Computed values

With r²SCAN+U, we obtain for Cr2SiO6 (space group P4_2/mnm) a maximum atomic magnetic moment μ_max of 1.90 μB, a volume magnetization μ_0M of 0.58 T, an abs(P(E_F)) of 100 % and a FM stabilisation energy against the most favourable competing order of 18 meV per magnetic atom.
With r²SCAN+rVV10, we obtain for U2O2Cl5 (space group Cmmm) a volume magnetization μ_0M of 0.00 T and an abs(P(E_F)) of 0.0 %.
With r²SCAN+rVV10, we obtain for cubic nickel(II) oxide a maximum atomic magnetic moment μ_max of 1.57 μB, a volume magnetization μ_0M of 0.00 T and a FM stabilisation energy against the most favourable competing order of -173 meV per magnetic atom. In the lab, NiO (Fm-3m) shows an ordered moment of 1.9 μB (rhombohedrally distorted rocksalt, antiferromagnetic, for Ni, 7.7 K, neutron powder diffraction).
Calculations on HfVMoC2 (space group R3m) with GGA-PBEsol yield a lowest zone-center optical phonon frequency (negative if imaginary) of 115.8 cm^-1, a 300 K lattice-scattering resistivity in the basal plane of 21.70 μΩ cm, a phonon-limited electrical resistivity ρ_c at 300 K of 23.47 μΩ cm, an electron-phonon coupling constant λ of 0.324 and a mean free path of electrons at 300 K of 8.086 nm.
Calculations on Ru3Ti2Al (space group P-3m1) with GGA-PBEsol yield a theoretical E_g of 0.00 eV.
Calculations on Ti2Ta3Si3 (space group P6_3/mcm) (compare: mixture) with RPBE against the same mixture yield an energy above the competing-phase mixture (RPBE) of 43 meV atom⁻¹.
Calculations on LiReGa2 (space group Fm-3m) with r²SCAN yield a mass per unit volume of 9.83 g/cc, an atomization energy per atom of 3.66 eV per atom and a total DOS at the Fermi energy of 0.35 per eV per atom.
Calculations on LiCaGa (space group Pnma) with GGA-PBEsol yield a magnetization M of 0.00 Bohr magnetons per atom.
Calculations on Na2Ni3As3 (space group P-6m2) with r²SCAN+rVV10 yield a mass per unit volume of 5.15 g/cc, an atomization energy per atom of 3.63 eV per atom and a total DOS at the Fermi energy of 0.53 per eV per atom.
With HSE, we obtain for K2Be5H12 (space group P-4) a theoretical E_g of 5.34 eV.
With r²SCAN, we obtain for AgCoF3 (space group Imma) a formation energy per atom of -1.81 eV per atom.
Calculations on In2AlN3 (space group P-3m1) (sheared by +3% between the [0001] and [11-20] axes) with GGA-PBEsol yield an average nearest-neighbor distance ⟨d_NN⟩ of 2.175 Å, a shortest N–X distance (X in the first shell) of 2.102 Å and a longest N bond length in the first coordination shell of 2.340 Å.